BeCuPdPt (P4/nmm, #129); DFT (r2SCAN); formation enthalpy -0.5 eV atom⁻¹
V2CS (P63/mmc); DFT (r2SCAN); formation enthalpy -0.8 eV atom⁻¹
Hf3Mo3GeAs2 (P-62m); DFT (r2SCAN); net spin moment 0.0 μB per atom
CuV2O4 (Fd-3m); DFT (PBE); ρ_calc 5.20 g/cm³; energy above the lowest-energy combination of other phases 167 meV per atom; E_coh per atom 5.69 eV atom⁻¹; total DOS at the Fermi energy 0.75 per eV per atom
SrAuP (P-6m2); DFT (r2SCAN); ρ_calc 7.51 g/cm³; E_coh per atom 3.90 eV atom⁻¹; total DOS at the Fermi energy 0.22 per eV per atom
CdK₂Sn₄ (I4̄2m, #121); DFT (r2SCAN); ρ_calc 4.17 g/cm³; E_coh per atom 2.36 eV atom⁻¹
rock-salt BaTe (Fm-3m), +1.5% uniaxial strain along [001]; DFT (PBEsol) (remark: without LO-TO splitting); highest phonon wavenumber at q = 0 (without LO–TO splitting) 97 1/cm
AlSb (F-43m); GW (G0W0@PBE); calculated E_g (direct) 2.283 eV [measured: smallest direct gap = 2.22 eV]
FO₅Ti₂Y (Pmc2₁, #26); hybrid DFT (HSE06); calculated direct gap E_g^dir 4.68 eV
AsIn₃P₂ (P6₃mc, #186); DFT-LDA; formation enthalpy -0.2 eV atom⁻¹
BaBr₆Sr₂ (P3̄1m, #162); hybrid DFT (HSE06); calculated direct gap E_g^dir 5.72 eV
Rb3Mn4CuP4 (Amm2); DFT (r2SCAN); ρ_calc 4.11 g/cm³; energy above the lowest-energy combination of other phases 151 meV per atom; E_coh per atom 3.17 eV atom⁻¹; total DOS at the Fermi energy 0.06 per eV per atom
Cl₆Li₃Mo (R3m, #160); r²SCAN+D4; maximum on-site magnetic moment 1.74 Bohr magnetons; magnetization 0.00 T; energy by which FM order is favored over the best competing order -145 meV per magnetic atom
AgCuF₅ (P1̄, #2); hybrid DFT (HSE06); calculated energy gap 2.0 eV
CsF₃HfO (P6̄2m, #189); r²SCAN+rVV10; calculated energy gap 5.5 eV
AsHSi (R3̄, #148); DD-r²SCANH with spin-orbit coupling; minimum direct energy gap less the fundamental gap with the dielectric-dependent hybrid DD-r²SCANH 0.35 eV
Al₆GdHf (I4mm, #107); DFT (r2SCAN); shear modulus 75.9 GPa; Young's modulus (Y) 178 GPa
post-perovskite CaO₃Rh, wavelength: 633, thickness: 10; DFT (PBEsol); CIE 1976 a,b chroma 1; solar absorptance of a flat surface 71 %; daylight transmittance at a film thickness of 10 nm 53 %; energy width of the hyperbolic regime 0.31 eV; variation of reflectance R with polarisation at 633 nm 6 points
Sb₄U₃ (I4̄3d, #220); DFT (r2SCAN) (remark: the crystal is unstable); energy liberated by reaction with solid H2O 2.98 eV per molecule
AlCl₆Cs₂Li (Fm3̄m, #225); DFT (PBEsol) (remark: without LO-TO splitting); highest phonon wavenumber at q = 0 (without LO–TO splitting) 337 1/cm
Ruddlesden–Popper Li₂Nb₂O₇Sr (I4/mmm, #139); DFT (r2SCAN); mean atomic volume 12 Å3/atom [measured: volume = 11.76 Å³/atom (diffraction)]
CuTaW₂ (P4mm, #99); optB88-vdW; electronic density of states near the Fermi level (within about 0.2 eV) 0.480 states/eV per atom; average v_F 3.835 10⁵ m/s
IrLi₄O₆Zn (C2/m, #12); DFT (r2SCAN); maximum on-site magnetic moment 1.15 Bohr magnetons; magnetization 0.00 T; energy by which FM order is favored over the best competing order -25 meV per magnetic atom
AgCuS (Cmcm, #63); r²SCAN+rVV10; ρ_calc 6.35 g/cm³; energy above the lowest-energy combination of other phases 30 meV per atom; E_coh per atom 3.62 eV atom⁻¹ [measured: density = 6.26 g/cm³ (stromeyerite, from X-ray cell)]
SiH2Cl2 (Cmcm); r²SCAN+D4; ρ_calc 1.60 g/cm³; energy above the lowest-energy combination of other phases 1 meV per atom
AlCsTe₂ (I4/mcm, #140); DFT (r2SCAN); ρ_calc 4.54 g/cm³; E_coh per atom 3.19 eV atom⁻¹
AlAsNV (P3m1, #156); DFT (r2SCAN); mean atomic volume 16 Å3/atom
Cs₂O₄S (Fddd, #70); DFT (r2SCAN); ρ_calc 3.89 g/cm³; energy above the lowest-energy combination of other phases 61 meV per atom; E_coh per atom 4.22 eV atom⁻¹ [measured: Cs2O4S (orthorhombic, Pnma): density = 4.243 g/cm³]
As₃Cd₄Cs (P4/mmm, #123); r²SCAN+rVV10; mean atomic volume 27 Å3/atom [measured: volume = 27.29 Å³/atom (200 K, diffraction)]
Au₃Cd (Pm3̄m, #221); DFT (r2SCAN); ρ_calc 16.21 g/cm³; E_coh per atom 2.99 eV atom⁻¹; total DOS at the Fermi energy 0.29 per eV per atom
CsGdO₃Zn (Cmcm, #63); DFT (r2SCAN); maximum on-site magnetic moment 6.86 Bohr magnetons; magnetization 0.00 T; energy by which FM order is favored over the best competing order -3 meV per magnetic atom
BeBrN₃ (C2/c, #15); r²SCAN+rVV10; ρ_calc 2.59 g/cm³; energy above the lowest-energy combination of other phases 301 meV per atom; E_coh per atom 4.23 eV atom⁻¹